Calculated properties

gallium aluminum selenide GaAlSe3 (space group Cc, No. 9) by r2SCAN+rVV10 -> atomic volume 25 Å³/atom
Cd4SeSPo2 (space group I-4, No. 82) by WC -> atomic volume 32 Å³/atom
orthorhombic nickel monosilicide (space group Pnma, No. 62), biaxial ε_∥ = +3%, (001) plane by HSE12s (remark: doubtful: it relaxed to a cell whose proportions differ from the given one's by over 8%) -> atomic volume 12 Å³/atom; vs measured: unstrained NiSi (Pnma): volume = 12.15 Å³/atom (diffraction)
Al8C2S7O (space group Cm, No. 8), biaxial ε_∥ = +1.5%, (010) plane by r²SCAN -> atomic volume 19 Å³/atom
indium telluride In3Te4 (space group R-3m, No. 166) by rVV10 -> atomic volume 32 Å³/atom
intermetallic NiAl2 (space group Immm, No. 71) by MS-PBEl -> atomic volume 14 Å³/atom
KLaHf2O6 (space group Amm2) by GGA-PBEsol -> atomic volume 14 Å³/atom
scandium sesquitelluride (Sc2Te3) (space group P-1, No. 2) by r2SCAN+rVV10 -> atomic volume 30 Å³/atom; vs measured: Sc2Te3 (Fddd): volume = 29.41 Å³/atom (298 K, diffraction)
CrSnSeO4 (space group P1, No. 1) by r2SCAN+U+rVV10 -> atomic volume 14 Å³/atom
Cd4SbPBr2 (space group Pc, No. 7) by r2SCAN+rVV10 -> atomic volume 31 Å³/atom
intermetallic Zr2AuAl3 (space group R-3m, No. 166) by r²SCAN -> atomic volume 18 Å³/atom
MgP6N12H4 (space group Cmce, No. 64) by r²SCAN -> atomic volume 10 Å³/atom
KAlP4O12 (space group C2/m, No. 12) by r²SCAN -> atomic volume 14 Å³/atom; vs measured: volume = 14.05 Å³/atom (296 K, diffraction)
GaPSe2S2 (space group P222) by r2SCAN+rVV10 -> atomic volume 27 Å³/atom
lanthanum tin nitride La9Sn3N2 (space group P-3m1, No. 164) by r²SCAN -> atomic volume 29 Å³/atom
cadmium osmium fluoride CdOsF6 (space group R-3, No. 148) by r²SCAN -> atomic volume 14 Å³/atom
SrCaPd2CuGe3 (space group P1, No. 1), [001] axis strained uniaxially by +1% by MACE-MPA-0 (machine-learned potential) -> atomic volume 21 Å³/atom
intermetallic MnSnAl (space group P42/mmc, No. 131) by HSE12s (remark: doubtful) -> atomic volume 22 Å³/atom
intermetallic SrRhGa (space group Pnma, No. 62) by r²SCAN -> atomic volume 21 Å³/atom
Cd5HgS3TeSe2 (space group Cm, No. 8) by PET-OMAD-S (machine-learned potential) -> atomic volume 27 Å³/atom
beta-vanadia (space group P21/m, No. 11) by r2SCAN+rVV10 -> atomic volume 11 Å³/atom; vs measured: V2O5 (Pmmn): volume = 12.65 Å³/atom (diffraction)
Mn2CoGa (space group F-43m) by OFR2 (remark: doubtful: the run may have ended in a false, metastable or unconverged electronic or spin state) -> atomic volume 12 Å³/atom
CdH2SeBr2 (space group Cmc21, No. 36) by r2SCAN+rVV10 -> atomic volume 23 Å³/atom
lithium zirconium selenide LiZr3Se6 (space group P-3m1, No. 164) by r2SCAN+rVV10 -> atomic volume 23 Å³/atom